Calculated properties

ferroelectric LiTaO3 [R3c] | PBE | density 7.23 g/cm³ | energy above competing phases -34 meV/atom | cohesive energy 6.53 eV/atom [expt.: density = 7.45 g/cm³ (3m, single crystal)]
tetragonal MoTc2Ga2Ge4 [I4mm] | r²SCAN | magnetic moment 0.00 μB/atom
delta′-NbN [P63/mmc] | SevenNet-0 (machine-learned potential) | lowest optical phonon at the zone centre (negative if imaginary) 111.9 cm⁻¹
Lu2Rh3Ge [Cmcm] | r²SCAN | density 11.87 g/cm³ | energy above competing phases 27 meV/atom | cohesive energy 5.74 eV/atom | states at Fermi level 0.56 per eV per atom
tetragonal BaHgF4 [I41/amd] | r²SCAN+rVV10 | theoretical band gap 2.98 eV
(100)-oriented monoclinic Ge2Si3 surface [C2/m], 9.8 Å film, hydrogen-capped | PBE | surface ionization energy 4.38 eV
cubic Li4MnRh6P6 [Im-3m] | r²SCAN | magnetic moment 0.00 μB/atom
C14 ZrMn2 | LDA | magnetic moment 0.00 μB/atom
trigonal Cu2GaAlO4 [P-3m1] | HSEsol | theoretical band gap 2.85 eV [expt.: CuAl0.5Ga0.5O2 (alloy, R-3m): band gap = 2.84 eV (optical absorption)]
hexagonal ScNb2AlC2 [P63/mmc] | r²SCAN, harmonic | lowest optical phonon at Γ (negative if imaginary) by r2SCAN 72 cm⁻¹ | highest phonon at Γ without the LO shift by r2SCAN 660 cm⁻¹ | lowest phonon among the waves that double the cell (negative if imaginary) by r2SCAN 43 cm⁻¹ | most imaginary phonon (negative, or 0 if there is none) by r2SCAN 0 cm⁻¹ | top of the phonon spectrum by r2SCAN 660 cm⁻¹ | mean phonon frequency by r2SCAN 348 cm⁻¹
kieserite-type ZnSeO4·H2O | r²SCAN | volume 10.7 Å³/atom
NbPtIn [Pnma] | HSE06 | theoretical band gap 0.00 eV